Calculated properties

Calculations on Sr2NbMoO6 (I4/m) with hybrid DFT (HSE06) yield a formation energy of -2.74 eV/atom.
Calculations on the Ti₂Ga₃/AlSb(001) metal-semiconductor junction with DFT (r2SCAN) yield an interface energy of 1.18 J/m².
With DFT (r2SCAN), we obtain for NdCu₄P₂ (Pnnm) a volume of 14.7 Å³/atom. Experiment gives it a volume of 15.01 Å³/atom (diffraction).
Calculations on GaSF (P3m1) with r²SCAN+rVV10 yield an energy above hull of 139 meV/atom, a cohesive energy of 3.95 eV/atom and a density of 3.51 g/cm³.
With DFT (r2SCAN), we obtain for RuRh₂Pt (P4/mmm) a mean Bader basin volume (Ru) of 13.2 Å³, a mean Bader basin volume (Rh) of 13.6 Å³ and a mean Bader basin volume (Pt) of 15.8 Å³.
Calculations on a-LaSiScON (15.1 at.% La, 14.7 at.% Si, 11 at.% Sc, 40.9 at.% O and 18.4 at.% N) with a learned potential yield a density of 4.620 g/cm³, a number density of 71.121 atoms/nm³ and a mean coordination of the cations of 5.592.
Calculations on ordered Zn₀.₇₅Cd₀.₂₅S₀.₂₅Se₀.₅Te₀.₂₅ (P1) (+1.6% uniaxial strain parallel to [001]) with OFR2 yield a calculated smallest direct gap of 1.098 eV.
Calculations on CaPd₆Ga₄ (P6̄m2) with DFT (r2SCAN) yield a states at the Fermi level of 0.30 per eV per atom.
With DFT (r2SCAN), we obtain for CoPt6Zn (P4/mmm) a reflectance (450 nm) of 64 %, a reflectance (550 nm) of 68 %, a reflectance (633 nm) of 71 % and a reflectance (650 nm) of 71 %.
Calculations on Fe₂Te₄O₁₁ (P2₁/c) with r²SCAN+U yield an electron mass (along b) of 29 m_e.
With DFT (r2SCAN), we obtain for Ca₂Pt₇Al₁₂ (P6̄) a mean Bader basin volume (Ca) of 13.6 Å³, a mean Bader basin volume (Pt) of 34.7 Å³ and a mean Bader basin volume (Al) of 7.0 Å³.
With r²SCAN with HSE06 band edges, we obtain for sulfur on the tellurium site (S_Te) in ordered CuInTe₀.₅S₁.₅ (C2) (under the most favorable growth conditions for the defect) a formation energy with Fermi level in mid gap of -0.08 eV.